Q: What does r2SCAN give for RbNa2BO3 (Pmmn)?
A: The calculated band gap is 3.84 eV.

Task: estimate the r2SCAN with spin–orbit coupling result for MoO3 (Cmcm).
Answer: undoped conductivity over relaxation time (900 K) 0.00026 ×10¹⁸ per Ω m s

Q: What does r2SCAN give for a neutral Pt-on-Mg antisite in Mg3Y3PtCuZn (P3) (27-atom cell)?
A: The density of states within about 0.4 eV of the Fermi level is 0.714 states/eV per atom.

Q: What does HSE06 with spin–orbit coupling give for holes in Ca3Al2As4 (C2/c)?
A: The Seebeck coefficient at 600 K (doping 1e+18 per cm³) is 462 μV/K, the Seebeck coefficient at 600 K (doping 1e+19 per cm³) is 269 μV/K and the Seebeck coefficient at 600 K (doping 1e+20 per cm³) is 110 μV/K.

Q: What does HISS give for the (100) surface of WVO4 (P-421m) (9.4 Å film)?
A: The surface ionization energy is 5.80 eV.

Q: What does r2SCAN with spin–orbit coupling give for free carriers (electrons) in HgCdSeS (R3m) (remark: The undoped crystal's own electrons and holes change the coefficient by 10 μV/K or more up to 10¹⁸ per cm³ at 600 K and up to 10¹⁹ at 900 K, and the second set's often at heavier doping and lower temperature too. Those values hang on the gap, and on giving electrons and holes the same relaxation time. r2SCAN usually makes a gap too narrow. HSE06 gives these bands a gap of 0.58 eV)?
A: The Seebeck coefficient at 300 K (doping 1e+18 per cm³) is -117 μV/K and the Seebeck coefficient at 300 K (doping 1e+19 per cm³) is -44 μV/K.

Task: estimate the r2SCAN result for Mg2ZnN2 (I4/mmm).
Answer: calculated least direct gap 0.84 eV

Q: What does HSE12s+SOC give for Ge8SSe3Te4 (R-3m)?
A: The calculated band gap is 0.32 eV.

Task: estimate the r2SCAN+U result for Ag2PdCr2O6 (C2/m).
Answer: elastic constant (C46) -0.8 GPa

Q: What does r2SCANh give for CdGeI4 (C2/m) (at 2 GPa)?
A: The calculated band gap is 2.57 eV.

Task: estimate the r2SCAN+rVV10 result for Na2BaPbCl6 (R3).
Answer: electron mass (in the ab plane) 1.3 m_e and electron mass (along c) 0.88 m_e

Q: What does r2SCAN+rVV10 give for KVS3 (P21/m)?
A: The plasma frequency is 0.34 eV, the rms Fermi velocity is 1.68 ×10⁵ m/s, the resistivity times mean free path is 786 ×10⁻¹⁶ Ω m², the lowest plasma frequency is 0.12 eV, the highest plasma frequency is 0.54 eV and the resistivity times mean free path along best axis is 347 ×10⁻¹⁶ Ω m².

Q: What does r2SCAN give for CuAuGa2Al2 (R-3m)?
A: The volume is 17.0 Å³/atom.

Measurements on CaCO3 (R-3c) find a C33 of 84.3 GPa (calcite, single crystal), a C44 of 33.5 GPa (calcite) and a C66 of 43.3 GPa (calcite, single crystal).
Task: estimate the HSEsol result for calcite CaCO3.
Answer: elastic constant C33 90.7 GPa, elastic constant C44 37.1 GPa and elastic constant C66 48.8 GPa

Task: estimate the r2SCAN+rVV10 result for InGa3Te4 (Pm).
Answer: volume 31.8 Å³/atom

Task: estimate the r2SCAN with spin–orbit coupling result for holes in Hf3Pt4Bi2Sb2 (I-42m) (remark: The undoped crystal's own electrons and holes change the coefficient by 10 μV/K or more up to 10¹⁸ per cm³ at 600 K and up to 10¹⁹ at 900 K, and the second set's often at heavier doping and lower temperature too. Those values, of which some even have their sign reversed, hang on the gap, and on giving electrons and holes the same relaxation time. HSE06 gives these bands a gap of 0.71 eV).
Answer: Seebeck coefficient at 300 K (doping 1e+18 per cm³) 507 μV/K, Seebeck coefficient at 300 K (doping 1e+19 per cm³) 313 μV/K, Seebeck coefficient at 300 K (doping 1e+20 per cm³) 145 μV/K and Seebeck coefficient at 300 K (doping 1e+21 per cm³) 46 μV/K

Q: What does r2SCAN with HSE06 band edges give for an oxygen vacancy (V(O)) in monoclinic BaBiO3 (C2/m) (Wyckoff position 8j (0.04, 0.26, 0.3), chemical potential limit giving the lowest defect formation energy) (remark: further charges may be stable)?
A: The formation energy with Fermi level at valence band top (charge +2) is -0.59 eV, the formation energy with Fermi level at valence band top (charge +1) is 0.08 eV and the formation energy with Fermi level at valence band top (charge 0) is 0.76 eV.

Q: What does r2SCAN+rVV10 shifted to the HSE06 gap give for C28H28Br2N4O10Zn (P-1)?
A: The onset of direct absorption at 1 per μm is 3.95 eV, the calculated onset above band gap is 0.51 eV, the onset of direct absorption at 10 per μm is 4.19 eV, the direct absorption at 589 nm is 0.00 per μm and the efficiency of an ideal solar cell 0.5 μm thick by direct absorption is 0.5 %.

Task: estimate the LDA result for Co3Ni7 (Amm2) (+2% uniaxial strain along [100]).
Answer: density of states within about 0.2 eV of the Fermi level 1.312 states/eV per atom, spin polarisation near the Fermi level -75.17 % and largest spin moment on one atom 1.611 μB

Q: What does r2SCAN give for AgV2O6 (P-1) (calculated at 300 K)?
A: The lattice thermal conductivity within one 100 nm grain (a) is 6.1 W/(m K), the lattice thermal conductivity within one 100 nm grain (b) is 4.1 W/(m K) and the lattice thermal conductivity within one 100 nm grain (c) is 4.0 W/(m K).

Task: estimate the r2SCAN result for Pb2In(PO4)(P2O7) (P21/c).
Answer: hole mass (at 19° from a) 8.9 m_e, hole mass (along b) 11 m_e and hole mass (at 19° from the normal to the ab plane) 26 m_e

As measured, LiBC (P63/mmc) has a = 2.75, c = 7.058 Å (hexagonal layered, ordered B-C layers, x-ray diffraction).
Q: What does r2SCAN give for LiBC (P63/mmc)?
A: The lattice constant a is 2.740 Å, the lattice constant c is 6.990 Å, the density is 2.175 g/cm³, the mean distance to the nearest neighbour is 1.840 Å and the mean distance from Li to its 12 nearest neighbours is 2.357 Å.

Q: What does r2SCAN give for the 237Np Mössbauer spectrum of Na3NpO4(OH)2·2H2O (P21/c)?
A: The isomer shift against NpAl2 (Np) is -79 mm/s, the quadrupole coupling (Np) is -137.88 mm/s, the field gradient Vzz (Np) is -70.5 ×10²¹ V/m² and the field gradient's asymmetry (Np) is 0.34.

Task: estimate the PBEsol result for InGa2B2Bi5 (R3m) (in the InGa2B2Sb5 lattice).
Answer: density of states within about 0.2 eV of the Fermi level 0.194 states/eV per atom